compound; space group; system; theory; result; experiment
LiW6Ge; Pm-3, no. 200; -; r2SCAN; V/N 15.1 Å^3/atom; -
fluorite cadmium fluoride; -; under biaxial strain of +2.25% in the (001) plane, other dimensions fixed; PET-OMat-S (machine-learned potential); "energy relative to the unstrained structure 8.979 meV atom⁻¹; average in-plane normal stress (+ tensile, − compressive) 4.492 GPa"; -
LiYVO4; Pbcm; -; r2SCAN+U; V/N 11.0 Å^3/atom; -
CsAlTe2; C2, no. 5; NSP calculation; PBE; "density 4.16 g/cm^3; cohesive energy per atom 3.04 eV per atom"; -
gallium selenide (GaSe); -; 2D slab, 2L, θ = 180°, Se-over-hollow registry; LDA; calculated min. direct gap 1.578 eV; -
tetragonal lead titanate; -; -; rev-vdW-DF2; "c44 58.13 GPa; Hill-averaged Poisson ratio 0.253; polycrystalline longitudinal sound velocity 4.283 km/s; S-wave velocity of the polycrystalline material 2.465 km/s; elastic Debye temperature θD 348.3 K"; C44 69 GPa (tetragonal), Poisson's ratio 0.2 (perovskite, ceramic, approximate), Debye temperature 337 K (polycrystal, calorimetric, specific heat)
CaZn2P2; P-3m1, no. 164; temperature: 600, doping: 21; r2SCAN; "electron conductivity effective mass at n = 10²¹ cm⁻³ and 600 K 0.41 m0; Nv*K* at 600 K for an electron density of 10²¹ cm⁻³ 6.6; peak thermoelectric power factor (PF) for electrons along the most favorable axis at 600 K with a constant relaxation time of 10 fs 71.3 μW/(cm K²); hole conductivity effective mass at p = 10²¹ cm⁻³ and 600 K 0.53 m0; Fermi surface complexity factor at a hole concentration of 10²¹ cm⁻³ and 600 K 2.8; (S²σ)_max for hole doping along the highest-PF axis (CRTA, τ = 10 fs, T = 600 K) 25.6 μW/(cm K²)"; -
EuSbSiO6; P312; -; the free ion's multiplets; free-ion μ_eff of the f ion at 300 K 3.1 μ_B; -
Ca3Sn2Se5; R-3m, no. 166; -; DD-r2SCANH with spin-orbit coupling; lowest direct band-to-band transition energy minus band gap in DD-r2SCANH 0.00 eV; -
Mg2CaCl6; C2/m, no. 12; 2D slab, 2-layer stack; PET-OMat-S+D3(BJ) (machine-learned potential); energy of cleavage 0.21 J m⁻²; -
KSrNb2O6; P4/mmm, no. 123; -; r2SCAN; "density 5.24 g/cm^3; decomposition energy (negative if stable) -19 meV atom⁻¹; cohesive energy per atom 6.24 eV per atom; Fermi-level density of states 0.19 per eV per atom"; -
K2PbI4; I4/mmm, no. 139; -; r2SCAN; "density 4.04 g/cm^3; decomposition energy (negative if stable) 47 meV atom⁻¹; cohesive energy per atom 2.63 eV per atom"; -